Laboratory data

Experiment gives Li2MnO3 (C2/m, Z = 4, diffraction) a unit cell volume of 197.7 Å³.
Experiment gives Be (β (A2), Im-3m, 2 atoms per cell, 1523 K) a unit cell volume of 16.56 Å³.
Experiments find that Sr3Cu8Sn4 (P63mc, Z = 2, X-ray diffraction) has a unit cell volume of 594 Å³.
Experiment gives MgSi2B12 (Pnma, Z = 4, diffraction) a unit cell volume of 561.1 Å³.
Experiment gives MgCuSb (F-43m, 12 atoms per cell) a unit cell volume of 232.6 Å³.
Experiments find that Cs2U2Mo3O16 (Pna21, Z = 4, 293 K, diffraction) has a unit cell volume of 1722 Å³.
Experiment gives K3Bi(AsSe2)6 (P-3, 22 atoms per cell, single crystal) a unit cell volume of 629.7 Å³.
Experiment gives ReHC4O4 (P31, Z = 9, diffraction) a unit cell volume of 1359 Å³.
Experiments find that U2Ni21B6 (Fm-3m, 116 atoms per cell, diffraction) has a unit cell volume of 1207 Å³.
Experiments find that Hf(MoO4)2 (Pmn21, Z = 2, 295 K, powder X-ray diffraction) has a unit cell volume of 387.9 Å³.
Experiment gives Co5U (9-layer derivative of CaCu5 type, R-3m, hexagonal axes, 54 atoms per cell, 293 K, neutron powder diffraction) a unit cell volume of 726.9 Å³.
Experiment gives Nb3Sb (β-W, Pm-3n, 8 atoms per cell) a unit cell volume of 145.8 Å³.